DFT-r2SCAN run on Pb2CaCl6 [C2/m] (remark: doubtful: it includes the strain energy of another functional's geometry) finished: formation energy from the elements = -1.81 eV/atom
DFT-r2SCAN run on Cs2NpO4 [I4/mmm] finished: bulk modulus K = 45 GPa
DFT-r2SCAN run on Pd2Cu2Al3 [R-3m] finished: average Bader charge of Pd = -1.91 e, average Bader charge of Cu = -0.48 e, average Bader charge of Al = 1.60 e
SCAN+rVV10 run on Ga3Ti4 [P6/mmm] finished: mean density of states in a window of roughly ±0.2 eV centred on EF = 0.382 states/eV per atom
DFT-r2SCAN run on niobium diphosphide (NbP2) [C2/m], (001) facet, P termination above P finished: WF = 5.02 eV
DFT-r2SCAN run on Na2KP3O9 [P-1] finished: C11 = 67.0 GPa, C12 = 28.7 GPa, C13 = 15.7 GPa, C22 = 46.4 GPa, C23 = 17.1 GPa, C33 = 73.6 GPa
DFT-HSE06 run on CrV2O6 [Pc] finished: largest unsigned sphere-projected magnetic moment among chromium sites = 2.38 μ_B, largest unsigned sphere-projected magnetic moment among vanadium sites = 0.79 μ_B
DFT-r2SCAN run on NiCu4Sn [Pmmn] finished: nickel 3d density of states at the Fermi energy per eV per nickel atom = 0.80, copper 3d density of states at the Fermi energy per eV per copper atom = 0.12, tin 5s density of states at the Fermi energy per eV per tin atom = 0.086, tin 5p density of states at the Fermi energy per eV per tin atom = 0.54
DFT-r2SCAN run on GaCr6As [R-3] finished: magnetization M = 0.00 μ_B/atom
DFT-r2SCAN run on Ag2RuSc3 [P4/mmm] finished: absorption cross section per particle volume (C_abs/V) for a small sphere immersed in water, 400 to 700 nm = 21 μm²/μm³, absorption cross section per particle volume (C_abs/V) for a small sphere immersed in water, 700 to 1350 nm = 7.9 μm²/μm³
DFT-r2SCAN run on Y3Lu5O12 [I2_12_12_1] (remark: signs depend on the cell's orientation) finished: second-order nonlinear coefficient d14 = 0.15 pm/V
DFT-r2SCAN run on potassium zinc fluoride (KZnF3) [P6_3/mmc] finished: magnetization M = 0.00 μ_B/atom
DFT-r2SCAN run on Ti3CTe [Cmcm] finished: minimum Ti–C interatomic distance = 2.11 Å, minimum Ti–Te interatomic distance = 2.80 Å
MEAM (force field) run on CuPt5 [P-62m] (remark: without LO-TO splitting) finished: maximum zone-center phonon frequency (no LO-TO splitting) = 182 cm⁻¹
r²SCAN+rVV10 run on rock-salt titanium nitride finished: weighted surface energy of the Wulff shape = 1.818 J m-2, degree of flatness of the equilibrium particle shape = 1, elongation of the Wulff shape = 1, 5 nm particle formation energy = -1.875 eV/atom
DFT-r2SCAN run on AlMn5Zr2B2 [P4/mbm] finished: magnetization M = 0.93 μ_B/atom
r²SCAN+rVV10 run on Ag2HgGeS4 [Pc] finished: modulus of rigidity (G) = 14 GPa, E = 38 GPa
r²SCAN+rVV10 run on La2Ba2Se5 [Cmce] finished: C11 = 110 GPa, C12 = 27.6 GPa, C13 = 28.0 GPa, C22 = 85.3 GPa, C23 = 40.4 GPa, C33 = 84.4 GPa
DFT-HSE06 run on HfRbCsCl4Br2 [I-4m2] finished: computed E_gap = 4.98 eV
DFT-r2SCAN run on TaHfC2 [Fd-3m] finished: modulus of rigidity (G) = 221 GPa, E = 530 GPa [observed: TaHfC2 (alloy, Fm-3m): Young's modulus 523.8 GPa]
DFT-r2SCAN run on ScMn3Ba4O12 [R-3m], (10-11) facet, half a plane of Sc termination above Ba finished: mean of the two principal surface stresses (tension positive) = 0.3 N/m
r²SCAN+U run on inverse spinel nickel gallate [P4_122] finished: bulk modulus K = 213 GPa
DFT-r2SCAN run on AlPdZr [Pnma] finished: magnitude of e²qQ/h at the Pd site = 86.4 MHz, highest Pd NQR frequency = 25.9 MHz, principal component of the electric field gradient at the aluminum site = 0.82 ×10²¹ V/m², Al-site field-gradient asymmetry parameter = 0.27, magnitude of e²qQ/h at the Al site = 2.92 MHz, highest Al NQR frequency = 0.864 MHz
DFT-r2SCAN run on Ag2Pd5Sb [I4/mmm] finished: maximum ρλ over the transport axes = 15.5 ×10⁻¹⁶ Ω m²
DFT-HSE06 run on KSnCl3 [R3c] finished: computed lowest direct bandgap = 4.20 eV, computed electronic band gap Eg with SOC included = 3.97 eV, computed lowest direct energy gap with spin–orbit effects = 3.97 eV
DFT-r2SCAN run on CsCl-type CdSm finished: samarium 5d density of states at the Fermi energy per eV per samarium atom = 1.45, cadmium 4d density of states at the Fermi energy per eV per cadmium atom = 0.016
r²SCAN+rVV10 run on C12H16K2N12O16Zn [C2/m] finished: b-axis hole mass mh,b = 7.3 m₀, mh at 8° to [100] = 12 m₀
r²SCAN+rVV10 run on Bi3SbSe6 [P21/m] finished: modulus of rigidity (G) = 10 GPa, E = 28 GPa
r²SCAN+rVV10 and r²SCAN run on TlLuSe2 [R-3m] finished: Fröhlich α (electrons) = 2.42, electron polaron binding energy = 49 meV, Fröhlich α (holes) = 1.22, hole polaron stabilization energy = 24 meV, polaron-renormalised hole mass = 0.33 m₀, average LO phonon energy = 19 meV
PET-OMat-S (machine-learned potential) run on thallium hexafluorophosphate (TlPF6) [R-3m], +1.6% biaxial strain parallel to (0001), zero out-of-plane strain finished: strain-induced change in total energy = 0.793 meV per atom, average in-plane stress (tensile positive) = 0.470 GPa
DFT-HSE06 run on copper selenate (CuSeO4) [P2_1/m] finished: computed lowest direct bandgap = 3.86 eV
HSE06+D3(BJ) run on h-ditungsten trinitride finished: mean density of states in a window of roughly ±0.2 eV centred on EF = 0.275 states/eV per atom